Simulation summary

We ran r²SCAN+rVV10 on YSiCl in Cmcm and found that its volume is 24.9 Å³ per atom.
When ordered Mg0.5Zn0.5Se in P63mc is calculated with DFT-PBEsol, the static εr is 8.8.
We ran DFT-PBE on Cs3BiTe4 in Cmc21 and found that its volume is 51.5 Å³ per atom.
We ran DFT-r2SCAN on IrBe2Zn in Fm-3m and found that its ρ_calc is 10.60 g cm⁻³, its E_coh per atom is 4.38 eV atom⁻¹ and its density of states at the Fermi level is 0.29 per eV per atom.
We ran DFT-r2SCAN on KSeO2Cl in P21/m and found that its ρ_calc is 2.75 g cm⁻³, its energy relative to the most stable decomposition products is 31 meV/atom and its E_coh per atom is 3.36 eV atom⁻¹.
We ran DFT-HSE06 on BaTeO3 in P21/m and found that its optical dielectric constant is 3.45, its lowest zone-centre optical mode frequency is 45 1/cm and its highest optical phonon frequency for q → 0 including the nonanalytic term is 783 1/cm.
We ran VASP (PBE+U) on Sr in 30 nm of Ga20In16N36 and found that its level position in the gap, Et − E_VBM is 0.7507 eV, its electron capture barrier is 0.219 eV, its log₁₀ of the Shockley-Read-Hall (SRH) carrier lifetime is -7.25 s and its log₁₀ of the internal quantum efficiency at a current density of 10 A/cm² is 1.04 %.
We ran DFT-r2SCAN on Pd3Tl2BiS in R3m and found that its ρ_calc is 10.85 g cm⁻³, its energy relative to the most stable decomposition products is 86 meV/atom, its E_coh per atom is 3.37 eV atom⁻¹ and its density of states at the Fermi level is 0.40 per eV per atom.
We ran DFT-r2SCAN on CoReO4I in R3m (remark: the magnetic order is undecided) and found that its maximum local moment m_max is 2.40 μ_B, its net magnetization is 0.00 T and its lowest energy among non-FM spin configurations, referenced to FM is 0.0 meV per magnetic atom.
We ran r²SCAN+rVV10 on BaSbI in P4/nmm and found that its calculated energy band gap is 0.00 eV.
When TaSbS2 in P-6m2 is calculated with DFT-r2SCAN, the electronic density of states near the Fermi level (within about 0.2 eV) is 0.246 states/eV per atom.
We ran r²SCAN+rVV10 on Cs2LiSbS4 in I-42m and found that its max. k_t² is 2.7 %, its maximum longitudinal piezoelectric strain coefficient is 16.7 pC/N, its largest e33 over all crystal orientations is 0.24 C/m², its largest transverse piezoelectric stress coefficient e31,f of a film clamped in plane is 0.32 C/m², its largest g33 over all crystal orientations is 233.9 mV m/N and its max. harvester FoM e31,f²/ε is 1.5 GPa.
We ran r²SCAN, static, by perturbation theory on BN in P-6m2 and found that its static powder d_eff is 9.55 pm/V and its largest zero-frequency second-harmonic coefficient d for co-polarized fields is 13.83 pm/V.
We ran r²SCAN+U on BaCrF4 in R-3 and found that its maximum local moment m_max is 3.06 μ_B, its net magnetization is 0.44 T and its lowest energy among non-FM spin configurations, referenced to FM is 15 meV per magnetic atom.
We ran PET-OMat-S (machine-learned potential) on TaWCo6 in P-6m2 (remark: without LO-TO splitting) and found that its highest Γ-point phonon frequency is 289 1/cm.
We ran PBEsol+DMFT at 600 K on La2Mn2O3Se2 in I4/mmm and found that its magnetic-ion contribution to the states at the poorer edge of the DMFT gap (0 if there is no gap or a wide band sets it) is 24 %.
We ran WC on L10 PdPt in P4/mmm and found that its calculated energy band gap is 0.00 eV.
When LuGaO3 in P63/mmc (-3.6% uniaxial strain along [1-100], other dimensions held) is calculated with DFT-PBEsol, the axial stress under uniaxial loading (tensile positive) is -10.84 GPa.
We ran PBE0 on aragonite-type BaCO3 and found that its magnetic moment per atom is 0.00 μB/atom.
When zinc-blende CdSe in F-43m (+1.6% biaxial strain in the (001) plane) is calculated with vdW-DF-cx, the total energy per atom referenced to zero strain is 1.637 meV/atom and the average in-plane stress (σxx + σyy)/2 (tensile > 0) is 0.564 GPa.
When Li4CdP2 in R-3m is calculated with DFT-r2SCAN, the optical dielectric constant is 6.17.
We ran DFT-r2SCAN on Ir2Sb in Fm-3m and found that its ρ(300 K) is 4.5 μΩ·cm.
When Pt2CdZn in P4/mmm is calculated with DFT-PBEsol, the 300 K nanowire resistivity for a square cross section 8 nm on a side is 13.7 μΩ·cm.
When NbP3O10 in P1 is calculated with DFT-r2SCAN, the static εr is 5.2.
When U5Si4 in C2/m is calculated with DFT-r2SCAN, the E_form is -0.34 eV atom⁻¹.
We ran WC on a (010) slab of CoPd2Ni3 in Amm2 (3.7 Å thin film) and found that its electronic density of states near the Fermi level (within about 0.2 eV) is 1.570 states/eV per atom, its electron spin polarization in an energy window around EF is -76.77 % and its largest on-site spin moment is 2.083 μ_B.
We ran DFT-r2SCAN on LiPdVO4 in Imma and found that its ρ_calc is 4.28 g cm⁻³, its energy relative to the most stable decomposition products is 88 meV/atom and its E_coh per atom is 4.99 eV atom⁻¹.
We ran r²SCAN, for the best-conducting or the mean polarisation on ScVPt6 in Fm-3m and found that its lowest plasmon energy for the electric field along the most conductive direction or averaged over directions is 11.59 eV.
We ran r²SCAN+U on Ca2FeSbO6 in P21/m and found that its maximum local moment m_max is 3.96 μ_B, its net magnetization is 0.00 T and its lowest energy among non-FM spin configurations, referenced to FM is -100 meV per magnetic atom.
When Na2BaTiS4 in I-42d is calculated with DFT-PBEsol, the volume is 23.7 Å³ per atom.
We ran DFT-HSE06 on MoO3 in R3c and found that its calculated smallest direct gap is 3.88 eV. When MoO3 (orthorhombic alpha-MoO3, Pnma) is measured, the smallest direct gap is 3.2 eV (nanostructure, diffuse reflectance spectroscopy).
We ran DFT-HSE06 on V2Zn4O in R-3m and found that its calculated energy band gap is 0.00 eV.